Calculated properties

Formula & Symmetry & Case & Theory & Remark & ω$_{max}$(Γ) [cm-1] & lab value \\
\hline
HP-clinoenstatite MgSiO$_{3}$ & - & (001)-plane biaxial strain: -0.75% & PET-OMat-S (machine-learned potential) & without LO-TO splitting & 1033 & unstrained MgSiO3 (R-3): highest zone-centre phonon 802 cm⁻¹ (powder, 293 K, Raman spectroscopy) \\
rhombohedral Nb$_{2}$Ti$_{2}$Zn$_{2}$MgO$_{12}$ & R-3, rhombohedral & - & HSE & without LO-TO splitting & 771 & - \\
α′H-Ca$_{2}$SiO$_{4}$ & - & - & r2SCAN0 & without LO-TO splitting & 1022 & - \\
trigonal Re$_{2}$NiO$_{8}$ & P-3m1, trigonal & - & rVV10 & without LO-TO splitting & 980 & - \\
monoclinic HgSn$_{3}$Pb$_{2}$Se$_{6}$ & Cm, monoclinic & - & r²SCAN & without LO-TO splitting & 175 & - \\
rhombohedral LuNa$_{3}$Cl$_{6}$ & R3, rhombohedral & - & r²SCAN & without LO-TO splitting & 271 & - \\
orthorhombic VY$_{3}$O$_{7}$ & C222$_{1}$, orthorhombic & - & r²SCAN & has imaginary modes; without LO-TO splitting & 811 & - \\
orthorhombic CdSr$_{2}$Sb$_{2}$ & Cmc2$_{1}$, orthorhombic & -1% [001] uniaxial strain & PET-MAD-S 1.6 (machine-learned potential) & without LO-TO splitting & 162 & - \\